First-principles data

Within GW (G0W0@r²SCAN), C9H7N5 in P-1 is found to have a calculated Eg (direct) of 6.372 eV.
A (100)-oriented surface of AlCaSi in I41md (4.2 Å film) was studied in HSE06 (remark: doubtful), where its calculated Eg (direct) equals 0.282 eV.
Al2C in P63/mmc was studied in HSE06, where its calculated Eg (direct) equals 1.156 eV.
A (100)-oriented surface of GeS2 in Fdd2 (6.4 Å film) was studied in PBEsol, where its calculated Eg (direct) equals 1.349 eV.
gamma-TeO2 in P212121 (-3.6% uniaxial strain along [100]) was studied in revPBE0, where its calculated Eg (direct) equals 5.232 eV. As measured, unstrained TeO2 (alpha-TeO2 (paratellurite), P41212) has a smallest direct gap of 3.79 eV (powder, diffuse reflectance spectroscopy).
ordered Mg0.25Cd0.75Se in P-43m (on the lattice of MgCd3S4) was studied in B3PW91, where its calculated Eg (direct) equals 2.728 eV.
Within HSE06, ordered Sc0.6In0.2Ga0.2N in Imm2 (-4.5% biaxial strain in the (001) plane) is found to have a calculated Eg (direct) of 1.772 eV, a strain energy of 73.49 meV per atom and a mean in-plane normal stress in the tension-positive convention of -24.36 GPa.
Within HSE06, cubic CdTe is found to have a calculated Eg (direct) of 1.517 eV. Experimentally, it has a band gap of 1.56 eV (zincblende, 300 K).
Within HSE06, MgSe in R3m is found to have a calculated Eg (direct) of 3.630 eV. Experiment gives MgSe (zincblende, F-43m) a band gap of 4.0 eV.
Within LDA, SiNH6F in R3m is found to have a calculated Eg (direct) of 4.772 eV.
Within MS1, ordered HfGe0.5Si0.5O4 in P2/m (on the lattice of Hf2SnSiO8) is found to have a calculated Eg (direct) of 1.906 eV.
Na6S2Se in I4/mmm was studied in HSE06, where its calculated Eg (direct) equals 3.292 eV.
Within HSE06, O2Si in C2 (+1.5% uniaxial strain along [100]) is found to have a calculated Eg (direct) of 7.498 eV. In experiments on unstrained O2Si (P42/mnm), the optical gap is 8.75 eV (single crystal, 290 K, optical absorption threshold).
Within HSE06, CuHf2InO6 in R3 is found to have a calculated Eg (direct) of 3.029 eV.
Within PBEsol, CdMg2Sn2Te5 in R3m is found to have a calculated Eg (direct) of 0.698 eV.
LiMoO4Rb in P31c was studied in HSE06, where its calculated Eg (direct) equals 6.273 eV.
Within rVV10, C14N2H6SeS in P1 (at 6 GPa) (remark: doubtful: the cell isn't fully relaxed) is found to have a calculated Eg (direct) of 1.442 eV.
Within HSE06, a (11-20)-oriented surface of Hf2N2Se in P63/mmc (7.2 Å film) is found to have a calculated Eg (direct) of 2.466 eV.
Within M06, Na2BaSrB2O6 in Cm is found to have a calculated Eg (direct) of 6.189 eV.
Within HISS+SOC, C10H8Br2I2N2Pd in P-1 is found to have a calculated Eg (direct) of 3.165 eV and a harmonic average of the effective mass of holes over crystal directions of 2.925 mₑ.
Within r2SCAN, HfO5PbSi in C2/c (+1.5% biaxial strain in the (100) plane, other dimensions held) is found to have a calculated Eg (direct) of 4.083 eV.
AlAs2B in P-4m2 (+1.6% uniaxial strain along [001], other dimensions held) was studied in MS2, where its calculated Eg (direct) equals 1.178 eV.
AlO3Y in Pmc21 was studied in GW (G0W0@HSE06), where its calculated Eg (direct) equals 6.916 eV.
Hf2S3Se3Sn in P3m1 (+1.5% biaxial strain in the (0001) plane) was studied in HSE06+D3(BJ), where its calculated Eg (direct) equals 2.097 eV, its strain energy equals 4.899 meV per atom and its mean in-plane normal stress in the tension-positive convention equals 2.372 GPa.
Bi4GeTe7 in P-3m1 (-3% biaxial strain in the (0001) plane) was studied in rVV10, where its calculated Eg (direct) equals 0.576 eV. Measurements on unstrained Bi4GeTe7 (layered, alternating Bi2Te3 quintuple and GeBi2Te4 septuple layers, PbBi4Te7 type, P-3m1) find a band gap of 0.17 eV (single crystal, 23 K, ARPES).
Within DD-r²SCANH, La4Te3SeS3 in C2 is found to have a calculated Eg (direct) of 2.910 eV.
Within r2SCAN, BrHINa in Pm is found to have a calculated Eg (direct) of 4.145 eV.
Within HSE06, a (11-20)-oriented surface of BeCd3S2Te2 in R3m (8.4 Å film) is found to have a calculated Eg (direct) of 2.403 eV.
AlAuLiSc in F-43m was studied in PBEsol, where its calculated Eg (direct) equals 1.185 eV.
Cl2FGe in I4/mmm was studied in r2SCAN, where its calculated Eg (direct) equals 1.890 eV.
Within HSE06, Ge2O4Sn in Pmc21 is found to have a calculated Eg (direct) of 2.339 eV.
UO2H2 in R-3m was studied in HSE06+D3(BJ), where its calculated Eg (direct) equals 4.154 eV.